DFT results

Q: What does r²SCAN give for cubic La₃AlCl₃ [Pm3̄m, #221]?
A: The resistivity ρ at 300 K is 30.1 μΩ-cm.

Task: estimate the GGA-PBEsol result for sudburyite (palladium antimonide) (+2% biaxial strain parallel to (0001)).
Answer: resistivity ρ at 300 K 16.2 μΩ-cm

Q: What does GGA-PBEsol give for rock-salt HfN [Fm-3m] (+2% uniaxial strain along [001])?
A: The resistivity ρ at 300 K is 12.1 μΩ-cm.
Experiment gives unstrained HfN (Fm-3m) a resistivity of 33 μΩ cm (295 K, handbook value).

Task: estimate the GGA-PBEsol result for hexagonal niobium carbide [P6₃/mmc, #194].
Answer: resistivity ρ at 300 K 32.5 μΩ-cm
In experiments on NbC (Fm-3m), the resistivity is 35 μΩ cm (295 K, handbook value).

Task: estimate the r²SCAN result for AuAg2In [P-3m1].
Answer: resistivity ρ at 300 K 7.5 μΩ-cm

Task: estimate the GGA-PBEsol result for YbNiPH [P4/nmm].
Answer: resistivity ρ at 300 K 20.1 μΩ-cm

Task: estimate the r²SCAN result for rock-salt tin arsenide [Fm3̄m, #225].
Answer: resistivity ρ at 300 K 9.4 μΩ-cm
In experiments on SnAs (Fm-3m), the resistivity is 50 μΩ cm (298 K).

Task: estimate the GGA-PBEsol result for rock-salt HfC [Fm-3m] (-3% uniaxial strain along [001]).
Answer: resistivity ρ at 300 K 12.2 μΩ-cm
Measurements on unstrained HfC (Fm-3m) find a resistivity of 37 μΩ cm (295 K, handbook value).

Task: estimate the GGA-PBEsol result for α-tantalum hemicarbide (-1.2% biaxial strain parallel to (0001)).
Answer: resistivity ρ at 300 K 14.3 μΩ-cm
When unstrained Ta2C (P-3m1) is measured, the resistivity is 49 μΩ cm (293 K).

Task: estimate the GGA-PBEsol result for tetragonal Al₂TaRu₃ [P4/mmm, #123].
Answer: resistivity ρ at 300 K 8.9 μΩ-cm

Q: What does r²SCAN give for orthorhombic ScNbB₃ [Cmcm, #63]?
A: The resistivity ρ at 300 K is 13.5 μΩ-cm.

Q: What does GGA-PBEsol give for trigonal PtCu₂ [P3̄m1, #164]?
A: The resistivity ρ at 300 K is 2.8 μΩ-cm.

Task: estimate the r²SCAN result for TiSiS [P4/nmm].
Answer: resistivity ρ at 300 K 29.7 μΩ-cm

Q: What does r²SCAN give for LuPd2Sn [Fm-3m]?
A: The resistivity ρ at 300 K is 41.8 μΩ-cm.
Experiment gives it a resistivity of 64.4 μΩ cm (polycrystal, 300 K, ac van der Pauw four-probe).

Task: estimate the r²SCAN result for rhombohedral SrCaN [R3m, #160].
Answer: resistivity ρ at 300 K 9.8 μΩ-cm

Q: What does GGA-PBEsol give for cubic V₂WOs [Fm3̄m, #225]?
A: The resistivity ρ at 300 K is 15.3 μΩ-cm.